First-principles data

We ran r²SCAN+rVV10 shifted to the HSE06 gap on RbKPbBr4 in I4mm and found that its refractive index at long wavelengths is 1.88, its electronic permittivity is 3.52, its refractive index at 589 nm is 1.99, its birefringence at long wavelengths is 0.075, its birefringence at 589 nm is 0.150 and its Abbe number is 7.0. When neutral nitrogen in an interstitial position (N_i) in Ti2NbZn in I4/mmm (periodic cell with 36 atoms) is calculated with r²SCAN+rVV10+SOC, the density of states within about 0.4 eV of the Fermi level is 0.887 states/eV per atom. We ran r2SCAN on Sc3Pt2CuIn3 in P-62m and found that its states at the Fermi level per eV per atom of its element (Sc 3d) is 0.58, its states at the Fermi level per eV per atom of its element (Pt 5d) is 0.12, its states at the Fermi level per eV per atom of its element (Cu 3d) is 0.042, its states at the Fermi level per eV per atom of its element (In 5s) is 0.020 and its states at the Fermi level per eV per atom of its element (In 5p) is 0.29. When MgHfF6 in Fm-3m is calculated with a hybrid's calculation of manganese's light (HSE06 ΔSCF on r²SCAN+U's structure, scaled to measurement), the energy of Mn²⁺'s emission is 2.2 eV. When BaSrNH in Cm ((010) in-plane biaxial strain of +1%) is calculated with HSE06@PBE, the theoretical band gap is 2.83 eV. We ran r2SCAN on Y5As4Se in Immm and found that its unscreened plasma energy of free electrons is 3.38 eV, its least unscreened plasma energy over polarisations is 3.07 eV, its lowest plasmon is 1.09 eV, its interband onset is 1.54 eV, its width of clear window above plasmon is 0.45 eV and its sunlight absorbed by an opaque piece is 64 %. We ran r²SCAN+SOC on electrons in K2Se2O7 in C2/c and found that its highest power factor over relaxation time (300 K) is 3.5 ×10¹⁰ W/(m K² s), its highest power factor over relaxation time (600 K) is 9.2 ×10¹⁰ W/(m K² s) and its highest power factor over relaxation time (900 K) is 15 ×10¹⁰ W/(m K² s). When spinel magnesium gallate in Fd-3m (at a temperature of 300 K) is calculated with r2SCAN, the cubic forces at classical thermal displacements percent of harmonic is 14, the four phonon percent of heat carrying phonons scattering is 3 and the tunnelling percent of conductivity is 4. When SrCuMn2Se4 in Cmcm is calculated with r2SCAN, the plasma frequency is 1.64 eV, the rms Fermi velocity is 2.32 ×10⁵ m/s, the resistivity times mean free path is 46.4 ×10⁻¹⁶ Ω m², the lowest plasma frequency is 1.30 eV, the highest plasma frequency is 2.08 eV and the resistivity times mean free path along best axis is 32.1 ×10⁻¹⁶ Ω m². When hole transport in CrVO4-type thallium(III) phosphate is calculated with r²SCAN+SOC, the highest power factor over relaxation time (300 K) is 12 ×10¹⁰ W/(m K² s), the highest power factor over relaxation time (600 K) is 31 ×10¹⁰ W/(m K² s) and the highest power factor over relaxation time (900 K) is 43 ×10¹⁰ W/(m K² s). We ran r2SCAN on the Y2IrPtIn4 (010) surface in Amm2 (top layer Y2IrPtIn4, then Y2IrPtIn4) and found that its outer atoms move out from slab middle (Y) is -0.20 Å, its outer atoms move out from slab middle (In) is 0.14 Å, its outer atoms move out from slab middle (Ir) is -0.16 Å and its outer atoms move out from slab middle (Pt) is -0.10 Å. We ran PBEsol on the LaIn3Bi2 (001) surface in C2/c (9.2 Å slab) and found that its surface energy is 0.39 J/m².